Computed values

CoMn3Ta4 in #47
functional: r²SCAN
minimum tantalum–manganese bond distance d_min: 2.63 Å
minimum tantalum–cobalt bond distance d_min: 2.64 Å

Ca5Au4Bi in P4/mmm
functional: r²SCAN
absorption cross section per unit volume of a small sphere in water from 400 to 700 nm: 40 μm²/μm³
absorption cross section per unit volume of a small sphere in water from 700 to 1350 nm: 4.7 μm²/μm³

SnBe2SiAs4 in #82, vanadium substitutional on Si
functional: the study of a defect (r²SCAN, against HSE06's band edges)
formation energy of the defect with the Fermi level at mid-gap, under growth conditions that favour it: 1.02 eV
ΔH_f of the defect at E_F = E_VBM + E_g/2 on its energetically preferred site, in its most favorable growth limit: 1.02 eV

SbCl2F5 in #2
functional: HSE06
theoretical band gap E_g: 2.96 eV

Lu3LaO6 in #146
functional: r²SCAN
remark: without LO-TO splitting
ω_max(Γ): 620 cm⁻¹

Zr3SSe5 in #156
functional: r²SCAN+D3(BJ)
lowest optical-branch frequency at the BZ center (negative for an imaginary mode): 21.33 cm⁻¹

Bi4O5F2 in #2
functional: r²SCAN
electron effective mass m* along a direction tilted 21° from the reciprocal axis a*: 0.61 m₀
effective mass m_n* for electrons 10° away from [1−11]: 0.99 m₀
effective mass m_n* for electrons 7° away from [011]: 2.3 m₀

Ba2Si3O8 in P21
functional: r²SCAN
elastic tensor component C46: -0.4 GPa

MoLa2LiO6 in #14
functional: r²SCANh
theoretical smallest valence-to-conduction band separation at the same k-point: 1.26 eV
volumetric mass density: 6.35 g cm⁻³
formation energy with respect to competing phases: 13 meV atom⁻¹

NaK3Cs2Br6 in #12
functional: r²SCAN+rVV10
conduction-band effective mass: 0.39 m₀

SrCaSi(001) (Pnma) on top of SiO2(10-10) (P3221)
functional: r²SCAN+rVV10
shortest interfacial contact distance: 2.28 Å

Ir6MoTa in #187
functional: r²SCAN
ħω_p (intraband, unscreened): 4.90 eV
unscreened plasma energy (minimum over polarisation directions): 4.72 eV
solar absorptance α_s (opaque): 40 %
visible light transmittance of a 10 nm film: 10 %
width of the energy range where the principal components of Re ε differ in sign: 0.00 eV
mean ε2 over 800–2500 nm (interband only, no Drude term): 34

Y3O4Br in #63
functional: PBEsol ΔSCF, scaled to measurement
estimated energy of the first Ce³⁺ 4f–5d absorption band: 3.29 eV

Ca8As5Se in #82
functional: r²SCAN+rVV10
elastic tensor component C16: -2.3 GPa

AgRuTaO5 in P21/c
functional: r²SCAN
volumetric mass density: 8.17 g cm⁻³
cohesive energy (E_coh): 5.70 eV/atom
DOS at the Fermi level: 0.029 per eV per atom

Sn5C2Ge3 in Cm
functional: HSE06
electronic density of states near the Fermi level (within about 0.2 eV): 0.041 states/eV per atom

MgSiSe3 in #14
functional: r²SCAN+rVV10
formation energy relative to the convex hull: 94 meV atom⁻¹
cohesive energy (E_coh): 3.76 eV/atom
volumetric mass density: 3.76 g cm⁻³

ZrSiO4 in #141
functional: SCAN
formation energy: -3.51 eV/atom
experimental value: formation enthalpy -2033.4 kJ/mol (zircon, 298 K)

YRhIr in Imma
functional: r²SCAN
remark: metallic, and in good metals electrons carry most of the heat
ratio of bulk modulus to shear modulus: 2.40
longitudinal wave speed c_L: 4.97 km s⁻¹
transverse acoustic velocity: 2.57 km s⁻¹
average sound velocity: 2.88 km s⁻¹
Debye temperature T_D: 329 K
amorphous limit of the lattice thermal conductivity: 0.83 W/(m K)

C8H14O12Sr2 in P21/c
functional: r²SCAN+rVV10
formation energy: -1.18 eV/atom

CoCs2Cl4 in #62
functional: r²SCAN+U+rVV10
minimum cobalt–chlorine bond distance d_min: 2.26 Å
minimum cesium–chlorine bond distance d_min: 3.43 Å

B-Ta2O5 in #15, As substitutional on Ta
functional: r²SCAN with HSE06 band edges
full width at half maximum of the emission band at 300 K for hole capture at charge -2: 0.64 eV

NiFeO5P in #62
functional: r²SCAN+U
pressure coefficient dω/dp of the highest optical phonon: 4.2 cm-1/GPa
Grüneisen constant of the highest-frequency vibration: 0.57
lowest Grüneisen parameter among modes from 50 cm-1 upward: -4.5
bulk modulus (K): 151 GPa

ordered Sn0.2Ge0.4Si0.4 in #44, uniaxial strain ∥ [100]: +1.5%
functional: r²SCAN
unit-cell edge length a: 4.122 Å
lattice parameter b: 4.061 Å
unit-cell parameter c: 28.75 Å
volumetric mass density: 4.419 g cm⁻³
mean nearest-neighbor separation: 2.469 Å
minimum first-shell distance around Si: 2.407 Å

Y13La3O24 in #1
functional: r²SCAN
static dielectric constant κ: 13.7

CuPd3Sr2Ge4 in #115
functional: r²SCAN
ħΩ_p: 4.9 eV
rms electron speed at E_F: 0.60 ×10⁶ m/s
D(E_F) including both spins: 0.50 per eV per atom
electron-phonon interaction constant λ_el-ph: 0.68
electron–phonon transport coupling constant λ_tr: 0.72
λ_tr-weighted median phonon energy: 8.7 meV

SnAl3Cu9 in #215
functional: r²SCAN
mean atomic volume: 13.0 Å³ per atom

Mg6NiPtPd4 in I4/mmm, -1.6% uniaxial strain along [001]
functional: MACE-MPA-0 (machine-learned potential)
remark: doubtful: it relaxed to a cell whose proportions differ from the given one's by over 8%
energy relative to the unstrained structure: 0.532 meV atom⁻¹
uniaxial tensile stress (negative in compression): -0.717 GPa

ZrTiO4 in P21/c
functional: r²SCAN
elastic tensor component C11: 324 GPa
elastic tensor component C12: 176 GPa
elastic tensor component C13: 153 GPa
elastic tensor component C22: 283 GPa
elastic tensor component C23: 169 GPa
elastic tensor component C33: 421 GPa

SnHg2Cs2Br4 in #139
functional: r²SCAN+rVV10
first-neighbor distance r(Hg–Hg): 2.82 Å
minimum mercury–tin bond distance d_min: 2.89 Å
minimum tin–bromine bond distance d_min: 2.91 Å
minimum cesium–bromine bond distance d_min: 3.71 Å

ilmenite-type NbLiO3, uniaxial strain ∥ [1-100]: +0.75%
functional: mBEEF
remark: doubtful
conduction-band effective mass: 2.23 m₀

TaIrGe in F-43m
functional: BEEF-vdW
mean atomic volume: 18.3 Å³ per atom